{"formula": "NaNCO", "sg": "R3m, #160", "case": "at 2 GPa", "xc": "GLLB-SC", "calculated energy band gap [eV]": 8.2}
{"formula": "LaCuAl4Si2", "sg": "P4/mmm", "xc": "r2SCAN", "calculated energy band gap [eV]": 0.0}
{"formula": "zinc-blende GaP", "sg": "F-43m, #216", "xc": "r2SCAN", "calculated energy band gap [eV]": 1.9, "expt.": "band gap = 2.26 eV (zinc blende, indirect)"}
{"formula": "EuSiB2O6", "sg": "P1, #1", "xc": "r2SCAN", "calculated energy band gap [eV]": 1.5}
{"formula": "AgHg2GaF6", "sg": "P-1, #2", "xc": "HSE06", "calculated energy band gap [eV]": 2.7}
{"formula": "NaAuSe", "sg": "I4/m", "xc": "HSE06", "calculated energy band gap [eV]": 2.4}
{"formula": "Ga2TeSe", "sg": "R3m", "case": "+1.5% uniaxial strain along [1-100]", "xc": "PBE0@PBE", "remark": "doubtful: the step to a band edge, which was taken from another method's bands, may not hold here", "calculated energy band gap [eV]": 0.9, "expt.": "GaTe0.5Se0.5 (alloy, monoclinic, C2/m): band gap = 1.8 eV (nanostructure, photoluminescence)"}
{"formula": "TaRhCo2", "sg": "P4/mmm, #123", "xc": "PBE", "calculated energy band gap [eV]": 0.0}
{"formula": "Mg3O(CO3)2", "sg": "P-62m", "xc": "HSEsol", "calculated energy band gap [eV]": 3.6}
{"formula": "MgCd2Se3", "sg": "I-4m2", "xc": "HSE06@PBE", "calculated energy band gap [eV]": 2.0}
{"formula": "PbBeSiO4", "sg": "Cc", "xc": "HSE06", "calculated energy band gap [eV]": 5.4}
{"formula": "Tl2Hg3S4", "sg": "C2/c, #15", "xc": "r2SCAN", "calculated energy band gap [eV]": 1.9, "expt.": "optical gap = 2.05 eV (at an unstated temperature)"}